First-principles data

Task: estimate the r2SCAN result for Sc₄Ge₂N [I4/mmm].
Answer: reflectance (λ = 450 nm) 39 %, reflectance (λ = 550 nm) 46 %, reflectance (λ = 633 nm) 47 % and reflectance (λ = 650 nm) 46 %

Task: estimate the r2SCAN result for UBN [Cmcm].
Answer: average volume per atom 11.9 A^3/atom
Experiment gives UBN (Cmcm) a volume of 11.75 Å³/atom (diffraction).

Task: estimate the r2SCAN result for CsAcTe₂ [P6₃/mmc].
Answer: formation energy -1.80 eV per atom

Q: What does r²SCAN with HSE06's shift give for amorphous Ge41Se59 (remark: a learned potential made the glass)?
A: The refractive index at a wavelength of 1550 nm is 2.873.